DFT results

Compound	Symmetry	Case	Theory	Cell volume per atom [A^3/atom]	measured
Gd3Co2Ge3	Cmcm	-	DFT-r2SCAN	19.6	-
monoclinic gallium(III) sulfide	-	-	PBE+D3	21.4	volume 21.34 Å³/atom (294 K, diffraction)
La2ScGe2	P4/mbm	-	DFT-PBEsol	25.2	-
indium monoselenide	Cm	-	MACE-MPA-0+D3(BJ) (machine-learned potential)	30.2	-
HfNb2O5	Immm	-	DFT-r2SCAN	11.8	-
Rh5IrB4	C2/m	-	DFT-r2SCAN	11.2	-
Hf6NbIr5	Cmmm	-	DFT-r2SCAN	17.6	-
ZnN2H4Te	P21	-	r²SCAN+rVV10	12.8	volume 13.15 Å³/atom (293 K, diffraction)
NbVW2	Immm	-	DFT-r2SCAN	15.7	-
Na4AgCl5	Immm	-	r²SCAN+rVV10	21.4	-
Au4SnSb	F-43m	-	DFT-r2SCAN	20.9	-
CH4P2S	P21212	at 0.5 GPa	DFT (LDA)	12.3	-
CZTS	I-42m	+0.75% uniaxial strain along [100]	DFT-r2SCAN	19.8	unstrained Cu2ZnSnS4 (I-4): volume 20.02 Å³/atom (293 K, diffraction)
MgTiN2	R-3m	-	r²SCANh	9.7	-
BaMg4Pb2Si	P4/mmm	-	DFT (LDA)	26.0	-
zinc orthophosphate	P21/c	-	DFT-r2SCAN	11.1	Zn3(PO4)2 (C2/c): volume 12.80 Å³/atom (diffraction)
RhAgP2O8	C2/m	+2% biaxial strain in the (001) plane	MACE-MPA-0 (machine-learned potential)	13.3	-
La4RhBr5	C2/m	-	r²SCAN+rVV10	30.9	-
Na4CaCd3Zr2O10	P-1	-	DFT-HSE06	12.8	-
sodium lanthanum sulfide	R-3m	-	DFT-PBEsol	24.8	-
BaIn2Sn	P21/m	-	DFT-r2SCAN	33.1	-
Re2O7	P212121	-	MACE-MPA-0 (a learned potential that was trained on PBE), at its own relaxed structure and not DFT's	17.8	volume 14.38 Å³/atom (diffraction)
MgCdZn3O5	Imm2	-	DFT-PBEsol	12.6	-
MgS2O6F2	P-3	-	r²SCAN+rVV10	13.0	-